First-principles data

In experiments on Y2V2O7 (Fd-3m), the Curie temperature is 68 K (on a bulk sample). r²SCAN+U predicts that Y2V2O7 in Fd-3m has a Curie temperature of 59 K, a mean field temperature of 85 K, a Curie Weiss temperature of 85 K, a magnon bandwidth of 58 meV, a spin wave stiffness of 105 meV Å² and an exchange stiffness of 0.68 pJ/m. DFT (r2SCAN) gives Ti2MoC3(10-10) in P63/mmc a work function of 3.9 eV. DFT (PBEsol) predicts that Ti3CO8 in P1 has a density of 2.037 g/cm³, a mean distance to the nearest neighbour of 1.628 Å, a lattice constant a of 5.147 Å, a lattice constant b of 7.276 Å, a lattice constant c of 7.299 Å and a mean distance from the Ti site to its 4 nearest neighbours of 1.809 Å. r²SCAN+rVV10 with HSE06 band edges gives cubic YB6(110) on a tetragonal AgGaS2(101) substrate (remark: this method failed a lab check: a barrier's change between two metals on one substrate) an electron barrier of 1.08 eV and a hole barrier of 1.19 eV. r²SCAN + spin-orbit coupling gives BaPt2S4 in P21/m (remark: The undoped crystal's own electrons and holes change the coefficient by 10 μV/K or more up to 10¹⁸ per cm³ at 900 K, and the second set's often at heavier doping and lower temperature too. Those values hang on the gap, and on giving electrons and holes the same relaxation time. r2SCAN usually makes a gap too narrow. HSE06 gives these bands a gap of 2.12 eV) a undoped conductivity over relaxation time (best conducting, 900 K) of 0.0036 ×10¹⁸ per Ω m s, a undoped conductivity over relaxation time (second, 900 K) of 0.0018 ×10¹⁸ per Ω m s and a undoped conductivity over relaxation time (third, 900 K) of 0.0013 ×10¹⁸ per Ω m s. DFT (PBEsol) gives BaNa2HfSe3S in Cm a calculated band gap of 2.1 eV. DFT (r2SCAN) gives CmCoSi in Pnma an energy of formation of -0.5 eV/atom. DFT (r2SCAN) gives Ho3GaS6(1 1 0) in Cmc21 (terminated by S over Ho, S and S) (remark: 4f levels left out) a filled surface states above valence top of 0.86 eV and a tensile surface stress averaged over directions of 0.4 N/m. DFT (PBEsol) gives ScTiSi in P4/nmm an energy of formation of -0.7 eV/atom. DFT (r2SCAN) predicts that Rh2O3(II)-type alumina has a hole mass (along a) of 1.4 m_e, a hole mass (along c) of 5.7 m_e and a hole mass (along b) of 6.9 m_e. DFT (r2SCAN) predicts that Ba3SnO4 in Pmn21 has a mean Bader charge (Ba) of 1.51 e, a mean Bader charge (Sn) of 1.18 e and a mean Bader charge (O) of -1.43 e. HSE06+D3(BJ) gives BS2 in P21/c a calculated widest gap near the Fermi level of 3.211 eV and a calculated gap between filled and empty levels of 3.211 eV. DFT (r2SCAN) predicts that Ag5Zn4Ga2 in C2/m has an interband ε2 (0.5 eV) of 119, an interband ε2 (0.75 eV) of 72, an interband ε2 (1 eV) of 53, an interband ε2 (1.25 eV) of 39, an interband ε2 (1.5 eV) of 29 and an interband ε2 (2 eV) of 18. AMSET without the carriers' screening of phonons (r²SCAN's bands fitted to HSE06's, with spin-orbit coupling) gives CdSbS2Br in C2/m a share of polar phonons in the pure crystal's scattering of holes at 600 K of 96 %, a ratio of the best axis's peak power factor with holes at 600 K by AMSET to the worst axis's at that doping of 9.4, a peak power factor with holes at 600 K by AMSET along the best axis of 8.8 μW/(cm K²), a conductivity with 10¹⁹ holes per cm³ at 600 K by AMSET of 3 S/cm and a mobility with 10¹⁹ holes per cm³ at 600 K by AMSET of 2 cm²/(V s). DFT (r2SCAN) predicts that neutral V_Ti in LiNbO3-type zinc metatitanate (Ti-rich regime) has a defect formation energy of 13.5 eV. Measurements on K4Cu4OCl10 (C2/c) find a density of 2.72 g/cm³ (ponomarevite, calculated from X-ray cell). DFT (r2SCAN) gives K4Cu4OCl10 in C2/c an energy above hull of 0.0 meV/atom, a cohesive energy of 3.24 eV/atom and a density of 2.74 g/cm³.